Calculated properties

r²SCAN predicts that Ga3Sr2Si [P-6m2, hexagonal] has a volume-normalized absorption cross section of a small nanosphere in water (400–700 nm) of 11 μm²/μm³ and a volume-normalized absorption cross section of a small nanosphere in water (700–1350 nm) of 9.2 μm²/μm³. r²SCAN predicts that the (11-20) Zn6Ir2Mg surface [R-3m, rhombohedral] (t_film = 10.9 Å) has a work function φ of 3.95 eV. r²SCAN predicts that IrRh5Mo2 [Amm2, orthorhombic] has a CIELAB lightness of 86, a CIELAB a* (+ red, − green) of 1, a b* coordinate in CIELAB colour space of -3 and a C*_ab of 3. r²SCAN gives ZnCdMg30O32 [P4/mmm, tetragonal] a Mg c-axis RMS displacement at 298 K of 0.064 angstrom, a u_rms,⊥c(Mg, 298 K) of 0.064 angstrom, a Cd c-axis RMS displacement at 298 K of 0.058 angstrom, a u_rms,⊥c(Cd, 298 K) of 0.058 angstrom, a Zn c-axis RMS displacement at 298 K of 0.056 angstrom and a u_rms,⊥c(Zn, 298 K) of 0.073 angstrom. r²SCAN predicts that Zr3S [I-4, tetragonal] has an unscreened plasma frequency of 1.55 eV, a r.m.s. Fermi speed of 1.59 ×10⁵ m/s, a λ × ρ_0 of 35.4 ×10⁻¹⁶ Ω m², a lowest plasma frequency ω_p of 1.54 eV, a highest plasma frequency ω_p in any direction of 1.56 eV and an electrical resistivity times electron mean free path (ρ·λ) for transport along the best axis of 34.1 ×10⁻¹⁶ Ω m². Experimentally, GeP (C2/m) has a formation enthalpy of -24.3 kJ/mol (relative to white phosphorus, at 298 K, from the dissociation pressure). GGA-PBE gives monoclinic GeP (remark: it relaxed far from the starting structure) a heat of formation of -0.02 eV atom⁻¹. LDA predicts that ZnPb5Se6 [C2/m, monoclinic] (remark: doubtful) has a hole effective mass m_h* harmonically averaged over directions of 0.210 m0. Experiment gives SnB4O7 (Pmn21) a density of 4.44 g/cm³ (β, calculated from X-ray cell). r²SCAN gives SnB4O7 [Pmn2_1, orthorhombic] an energy above the ground-state hull of 0.0 meV/atom, an atomisation energy per atom of 6.36 eV atom⁻¹, a ρ of 4.44 g/cc and a formation energy per atom including spin-orbit coupling of -2.364 eV atom⁻¹. r2SCAN+rVV10 gives C4H8Cl2CuN2O4 [C2/c] a rigidity modulus of 11.6 GPa, a tensile modulus of 29.9 GPa, a Poisson ratio (ν) of 0.29, a ρ of 2.16 g/cc, an incompressibility K of 23.3 GPa and an A^U of 0.71. r2SCAN+rVV10 predicts that an orthorhombic SrRuO3 (010)/tetragonal AlGaAs2 (001) [zincblende (100)] junction (remark: this method failed a lab check: work of separation) has an interface separation energy of 1.96 J/m². r²SCAN gives the (100) BiCdS2Cl surface [C2/m, monoclinic] (t_film = 12.7 Å) an E_vac − E_CBM of 4.13 eV. r²SCAN predicts that SnCoFeV [F-43m, cubic] has an average volume per atom of 13.5 A^3/atom. PET-OMAD-S (machine-learned potential) predicts that Pd4Zr3As4 [I-42m, tetragonal] (in the Zr3Pd4Sb4 lattice) (remark: without LO-TO splitting) has a top zone-centre optical mode of 185 cm-1. r²SCAN predicts that AgMgY [P-62m, hexagonal] has an electrical resistivity along the a axis at room temperature of 46 μΩ-cm and a resistivity parallel to c at room temperature of 23 μΩ-cm. r2SCAN+rVV10 predicts that Sr2Cu2In [Immm] has a B_0 of 44 GPa. HSE06 + SOC gives electrons in WMo2Te2Se4 [P3m1] a thermoelectric power (TEP) at 600 K with doping of 1e+18 per cubic centimetre of -405 uV/K, a thermoelectric power (TEP) at 600 K with doping of 1e+19 per cubic centimetre of -222 uV/K, a thermoelectric power (TEP) at 600 K with doping of 1e+20 per cubic centimetre of -113 uV/K and a thermoelectric power (TEP) at 600 K with doping of 1e+21 per cubic centimetre of -81 uV/K. r²SCAN predicts that ThYbGe2O7 [C2, monoclinic] has a partial DOS of Yb 5d states at E_F per eV and Yb atom of 0.004, a partial DOS of Yb 4f states at E_F per eV and Yb atom of 3.16, a partial DOS of Th 6d states at E_F per eV and Th atom of 0.007, a partial DOS of Th 5f states at E_F per eV and Th atom of 0.013, a partial DOS of Ge 4s states at E_F per eV and Ge atom of 0.005 and a partial DOS of Ge 4p states at E_F per eV and Ge atom of 0.003. TPSS predicts that MoGe5N8 [Pmma, orthorhombic] (near pair) (remark: doubtful: it includes the strain energy of another functional's geometry) has an E(pair) − E(isolated defects) of -1.623 eV. r²SCAN predicts that InAuBa2O4 [P4/mmm, tetragonal] has an electron Fröhlich parameter α_e of 1.96, an electron polaron binding energy E_p of 76 meV, an electron polaron effective mass of 0.45 m0 and an average energy of the polar longitudinal-optic modes of 38 meV. HSE06 gives HoDyK2O4 [P2/m, monoclinic] (remark: 4f levels left out) a calculated band gap E_g of 5.55 eV. r2SCAN+rVV10 gives C18H21N [P-1, triclinic] a principal EFG component V_zz at the N site of -8.09 ×10²¹ V/m², an asymmetry parameter of the electric field gradient at N of 0.07, a magnitude of C_Q(N) of 4.00 MHz and a highest nuclear quadrupole resonance frequency of nitrogen of 3.07 MHz. GGA-PBEsol gives Y5P [R-3m, rhombohedral] a B_0 of 45 GPa. PBEsol+DMFT at 600 K with a fixed double counting gives FeCrZr [Cmcm, orthorhombic] (double counting: fixed, kelvin: 600) a spectral weight on magnetic ions normalised to the total at the poorer edge of the DMFT energy gap, assigned 0 if there is no gap or a broad band sets it of 0.00 %. strained cells' stresses (r2SCAN) predicts that InMgCuTe3 [C222_1, orthorhombic] (temperature: 600, bands: hse06, carriers: holes, doping: 19) has a longitudinal (P-wave) modulus fed into AMSET of 69 GPa.